Computed values

PBEsol run on SrTa2O6 (space group P-31m, trigonal) finished: average volume per atom = 14.3 Å³/atom; vs measured: SrTa2O6 (Pnma): volume 13.12 Å³/atom (diffraction)
r2SCAN run on ScRuGe2 (space group Pbam, orthorhombic) finished: average volume per atom = 16.3 Å³/atom
r2SCAN+rVV10 run on BiSc2F3 (space group P-1, triclinic) finished: average volume per atom = 16.9 Å³/atom
MACE-MPA-0 (machine-learned potential) run on zinc-blende BeS (space group F-43m), +1% biaxial strain in the (111) plane finished: average volume per atom = 14.6 Å³/atom
r2SCAN+U run on TiIrF5 (space group Amm2) finished: average volume per atom = 13.0 Å³/atom
rigid-ion Morse (force field) run on Ba2SrTi3O9 (space group Amm2, orthorhombic), -1.5% biaxial strain in the (010) plane (remark: doubtful) finished: average volume per atom = 12.3 Å³/atom
MS-B86bl run on TaAu (space group P4/nmm, tetragonal) finished: average volume per atom = 17.3 Å³/atom
WC run on face-centered tetragonal In finished: average volume per atom = 25.8 Å³/atom; vs measured: volume 26.14 Å³/atom (diffraction)
r2SCAN run on Hf4PtGa (space group P4/mcc, tetragonal) finished: average volume per atom = 19.7 Å³/atom
PBEsol+D3 run on Al3PAs2 (space group I-4m2, tetragonal), -1% biaxial strain in the (001) plane finished: average volume per atom = 21.6 Å³/atom
PBEsol run on ErCoSb (space group F-43m, cubic) finished: average volume per atom = 20.0 Å³/atom
r2SCAN+rVV10 run on Ti20S21 (space group Pmm2, orthorhombic) finished: average volume per atom = 14.9 Å³/atom